Calculated properties

G0W0 from r²SCAN run on Sb2Te (space group P-3m1) finished: inelastic lifetime τ of 2 eV electrons in the G0W0 approximation = 12.1 fs, electron λ_inel (2 eV, G₀W₀) = 14.3 nm, electron λ_inel (5 eV, G₀W₀) = 2.2 nm, G0W0 hole lifetime at 2 eV = 7.8 fs, hole IMFP at 2 eV (G0W0) = 9.3 nm
r²SCAN+SOC run on Ba2AuAs (space group Fm-3m), holes (remark: The undoped crystal's own electrons and holes change the coefficient by 10 μV/K or more up to 10¹⁸ per cm³ at 600 K and up to 10¹⁹ at 900 K, and the second set's often at heavier doping and lower temperature too. Those values hang on the gap, and on giving electrons and holes the same relaxation time. r2SCAN usually makes a gap too narrow. HSE06 gives these bands a gap of 0.86 eV) finished: Seebeck coefficient S at T = 300 K and doping concentration 1e+18 cm⁻³ = 541 μV K⁻¹, Seebeck coefficient S at T = 300 K and doping concentration 1e+19 cm⁻³ = 345 μV K⁻¹, Seebeck coefficient S at T = 300 K and doping concentration 1e+20 cm⁻³ = 167 μV K⁻¹, Seebeck coefficient S at T = 300 K and doping concentration 1e+21 cm⁻³ = 82 μV K⁻¹
v2-sregTM run on tetragonal LaRuAsO (space group #129), (100) surface, 8.2 Å slab finished: calculated VBM–CBM gap = 0.0 eV
r²SCAN with HSE06 band edges run on Cu2HfTe2S (space group C2/m), Nb on Hf's site, in the growth that favours it most finished: E_form at the VBM (q = +1) = 1.05 eV, E_form at the VBM (q = 0) = 1.10 eV, E_form at the VBM (q = -1) = 1.84 eV
r2SCAN meta-GGA run on orthorhombic ScRhPtAu (space group #47) finished: product of resistivity and electron mean free path along the least favourable axis = 13.1 ×10⁻¹⁶ Ω m²
r²SCAN+rVV10 run on monoclinic Hg2GeBi4 (space group #6) finished: net magnetic moment μ = 0.0 μ_B/atom
r²SCAN with HSE06 band edges run on MgPdPt₂O₆ (space group #65), Er dopant on a Pd site, assuming phase equilibrium with the bulk decomposition products (remark: further charges may be stable) finished: E_form at the VBM (q = +1) = 2.30 eV
HSE06 hybrid DFT run on alpha-Fe2O(PO4) finished: magnitude of the largest Fe magnetic moment within atomic spheres = 3.93 μB [measured: ordered moment 4.22 μB (for Fe, the larger of two iron sites, at 12.1 K)]
r2SCAN meta-GGA run on MgPdIn (space group I4mm) finished: ε′(633 nm) = -6.1, ε_2 at 633 nm = 18
r2SCAN meta-GGA run on Cs8SeSTe2 (space group P2/m), on the lattice of Rb8SeSTe2 finished: m_e* = 0.33 m₀
r2SCAN meta-GGA run on rhombohedral Ba2SrMg9 (space group #166) finished: volume = 31 Å3/atom
r²SCAN+rVV10 run on orthorhombic Cs2MnSiS4 (space group #70) finished: hole effective mass along the a axis = 8.8 m₀, hole mass along the b-axis = 21 m₀
r²SCAN+rVV10 run on Na3Cr2TiTe6 (space group C2/m) finished: magnetic polarization J = 0.26 T
r²SCAN with HSE06 band edges run on orthorhombic Mg2SnGeN4 (space group #31), Sn-on-Ge antisite defect (Sn_Ge), in equilibrium with the competing phases the host would decompose into finished: E_form at the VBM (q = 0) = 0.12 eV
r2SCAN meta-GGA run on orthorhombic ScPtZn (space group #63), (130) surface, top layer Pt, then Sc finished: half the trace of the surface stress tensor (tensile positive) = 1.5 N/m
r2SCAN meta-GGA run on 3C-carborundum (space group #216), diffusion of Si-site Al via Si vacancies, q = -2, unpaired electrons: 3 (remark: The lowest form has the vacancy as far from the guest as the definition allows, so they may repel, and be kept together only by the definition; If the spin changes on the way, to 1 unpaired electrons, the barrier in r2SCAN could be as low as 3.68 eV; If the spin changes on the way, to 1 unpaired electrons, the barrier in HSE06 could be as low as 3.61 eV) finished: migration barrier in all three dimensions = 3.83 eV, highest solute-jump saddle-point energy E_sp = 2.80 eV
DFT (PBEsol) run on monoclinic SrAgIn (space group #12) finished: frequency of the lowest Γ-point optical mode (negative values denote imaginary frequencies) = 63.13 cm-1, e-ph coupling constant = 0.373, electron mean free path (EMFP) at 300 K = 6.989 nm
HSE12 run on triclinic V2TaWGe8 (space group #2) finished: density of states N(E) averaged over approximately E_F ± 0.4 eV = 0.245 states/eV per atom, E_mix (ref. VTaGe4 and VWGe4, both C2/m) = 0.337 meV/atom
DFT (PBEsol) run on CrRh2 (space group Cmcm) finished: K_0 = 296 GPa
MACE-MPA-0 (machine-learned potential) run on tetragonal Zr6OsNi (space group #139) finished: C44 = 52.89 GPa, VRH Poisson's ratio = 0.354, polycrystalline longitudinal sound velocity = 4.624 km s⁻¹, aggregate shear-wave velocity V_S = 2.199 km s⁻¹, Debye temperature (elastic) = 270.6 K
r²SCAN+SOC run on orthorhombic V2CoRh3 (space group #65) finished: orbital moment μ_L of V for b-axis magnetisation = -0.014 μB, orbital moment μ_L of Co for b-axis magnetisation = 0.070 μB, orbital moment per V atom (M ∥ a) = -0.010 μB, orbital moment per Co atom (M ∥ a) = 0.075 μB
PET-OMAD-S+D3(BJ) (machine-learned potential) run on monoclinic ZrSe2Cl2 (space group #12), two-dimensional crystal, 1L finished: enthalpy of formation = -1.3 eV per atom
r²SCAN+rVV10 run on CrO3 (space group Pnma) finished: m_e* = 1.20 m₀
r2SCAN meta-GGA run on orthorhombic HfOsSi (space group #46) finished: first-neighbor distance r(Os–Si) = 2.46 angstrom, first-neighbor distance r(Hf–Si) = 2.70 angstrom
r²SCAN+rVV10 run on melt-quenched amorphous Se0.79As0.11Sb0.1 (remark: a learned potential made the glass) finished: material density = 4.53 g/cm^3
r2SCAN meta-GGA run on tetragonal SrCa2Cu2 (space group #127) finished: Sr-site V_zz = 2.40 ×10²¹ V/m², electric field gradient asymmetry η at the strontium nucleus = 0.00, unsigned quadrupole coupling constant (QCC) of Sr = 17.7 MHz, frequency of the uppermost Sr NQR line = 2.95 MHz, Ca-site V_zz = 1.97 ×10²¹ V/m², electric field gradient asymmetry η at the calcium nucleus = 0.28
r2SCAN meta-GGA run on orthorhombic YCoC2 (space group #38) finished: mean Y Bader volume = 13.3 Å^3, mean Co Bader volume = 12.7 Å^3, mean C Bader volume = 10.9 Å^3
r²SCAN+rVV10 run on tetragonal Ba4In2Te2Se5 (space group #127) finished: pressure coefficient dω/dp of the highest optical phonon = 5.1 cm-1/GPa, mode Grüneisen parameter γ(ω_max) = 0.71, lowest mode Grüneisen constant from 50 cm-1 upwards = 0.1, B = 34 GPa
r2SCAN meta-GGA run on orthorhombic YRhPt4 (space group #65) finished: Im ε_inter at ħω = 3 eV = 12, Im ε_inter at ħω = 5 eV = 7.3
r2SCAN meta-GGA run on Mg2WB6 (space group P6/mmm) finished: Mg-site V_zz = -0.09 ×10²¹ V/m², electric field gradient asymmetry η at the magnesium nucleus = 0.00, unsigned quadrupole coupling constant (QCC) of Mg = 0.439 MHz, frequency of the uppermost Mg NQR line = 0.132 MHz, W-site V_zz = 15.1 ×10²¹ V/m², electric field gradient asymmetry η at the tungsten nucleus = 0.00
r2SCAN meta-GGA run on monoclinic La4MgGa (space group #6) (remark: metallic, and in good metals electrons carry most of the heat) finished: B/G ratio = 2.12, longitudinal elastic wave velocity (v_l) = 3.11 km s⁻¹, transverse acoustic velocity = 1.67 km s⁻¹, Debye velocity = 1.86 km s⁻¹, Debye temperature = 178 K, theoretical minimum κ_L = 0.37 W/m·K
r2SCAN meta-GGA run on monoclinic Ag5InF8 (space group #12), (001) surface, top layer a half-occupied layer of Ag, then F, from the bulk band edges finished: E_vac − E_CBM = 5.6 eV